Simulation summary

We ran HSE06 hybrid DFT on Rb₂AgVSe₄ (#70) and found that its calculated band gap is 1.97 eV.
We ran HSE06 hybrid DFT on Cu₂MnTi₃Se₈ (#166) and found that its calculated band gap is 0.00 eV.
When ScAl₃N₄ (#8) is calculated with HSE06 hybrid DFT, the calculated band gap is 5.03 eV.
We ran r2SCAN meta-GGA on LaAu₆ (#15) and found that its calculated band gap is 0.00 eV.
We ran DFT (PBEsol) on Na3N (Pm-3m) and found that its calculated band gap is 0.00 eV.
We ran HSE06 hybrid DFT on BaAsO₃ (#1) and found that its calculated band gap is 4.93 eV.
We ran SCAN on TiSi₃NbC₅ (#156) (ε_[0001] = +1%, uniaxial) and found that its calculated band gap is 0.00 eV.
We ran rVV10 on W₅CoRu₅Pt (#44) and found that its calculated band gap is 0.00 eV.
When Ni3Co3Te2O16 (Cm) is calculated with r2SCAN+U, the calculated band gap is 0.00 eV.
When ScZnAlO4 (R3m) (-1.2% uniaxial strain along [0001]) is calculated with PBE0, the calculated band gap is 5.86 eV.
We ran r2SCAN meta-GGA on YRuB₂ (#62) and found that its calculated band gap is 0.00 eV. In the lab, it shows a band gap of 0 eV (LuRuB2 type, a metal, no gap).
When V₆RhSi (#200) is calculated with HSE06 hybrid DFT, the calculated band gap is 0.00 eV.
When Sr2TiMoO6 (Pmmm) is calculated with r2SCAN+U, the calculated band gap is 0.00 eV.
We ran HSE06 hybrid DFT on C₃H₅N₅O₂ (#15) and found that its calculated band gap is 4.55 eV.
When Sr₂Lu₂Cu₂Se₃S₃ (#8) is calculated with DFT-LDA, the calculated band gap is 1.02 eV.
When Sr₂CuO₂Cl₂ (#139) is calculated with HSEsol, the calculated band gap is 2.65 eV. Measurements on it find an optical gap of 2.0 eV (roughly, at the peak of the charge-transfer exciton, at an unstated temperature, from the optical absorption spectrum).